Computed values

GGA-PBEsol gives antifluorite Mg2Si (-1.5% uniaxial strain along [001]) a V/N of 20.9 A^3/atom. As measured, unstrained Mg2Si (Fm-3m) has a volume of 21.22 Å³/atom (diffraction).

HSE gives BiSO4F (space group C222_1, No. 20) a formation enthalpy of -1.56 eV atom⁻¹.

GGA-PBE predicts that Be2C (space group Fm-3m) (+3% biaxial strain in the (001) plane, other dimensions held) has a calculated min. direct gap of 3.600 eV.

GGA-PBE predicts that famatinite (Cu3SbS4) (at 4 GPa) has a calculated energy gap of 0.00 eV. As measured, Cu3SbS4 (famatinite, I-42m) at ambient pressure has a band gap of 0.74 eV (298 K).

r²SCAN gives SrCaC2O6 (space group P-1, No. 2) a density of 3.21 g/cc, an E_hull (compound itself excluded from the hull) of 12 meV/atom and an atomisation energy per atom of 6.05 eV atom⁻¹.

HSE gives GaLiS2 (space group Pna2_1, No. 33) a calculated smallest direct band-gap energy Eg,dir of 4.25 eV. Experimentally, GaLiS2 (Pna21) has a band gap of 4.15 eV.

r2SCAN+rVV10 gives GaZn2CuSe4 (space group P222_1, No. 17) a V/N of 22.0 A^3/atom.

r2SCAN+rVV10 gives RbRhOF4 (space group C2/m) a V/N of 14.2 A^3/atom.

HSE predicts that AgLi3Se2 (space group Ibam, No. 72) has a formation enthalpy of -1.07 eV atom⁻¹.

Tersoff (force field) predicts that ordered Ge0.25Si0.75 (space group P-4m2, No. 115) (-2.4% biaxial strain in the (001) plane) has a strain energy of 11.18 meV/atom and an average of the two in-plane principal stresses (tension taken as positive) of -3.659 GPa.

GGA-PBE gives RbCs5O2Br2 (space group I4/mmm, No. 139) a formation enthalpy of -1.30 eV atom⁻¹.

r2SCAN+rVV10 gives TaLuCN (space group P4/nmm, No. 129) a plasma frequency maximized over polarization directions of 5.66 eV and a plasma frequency anisotropy (ωp,max − ωp,min) of 5.06 eV.

r2SCAN+rVV10 gives Rh4YLu (space group F-43m, No. 216) a formation enthalpy of -0.77 eV atom⁻¹.

GGA-PBEsol gives fergusonite NbLaO4 (space group C2/c, No. 15) a θD from the mean sound velocity of 420.9 K.

MACE-MPA-0 (machine-learned potential) predicts that Al4Ga2PAs5 (space group Cm, No. 8) has a lowest zone-centre optic mode frequency (negative when imaginary) of 72.65 cm-1.

HSE predicts that KP7 (space group P2_1/m, No. 11) has a calculated energy gap of 2.16 eV.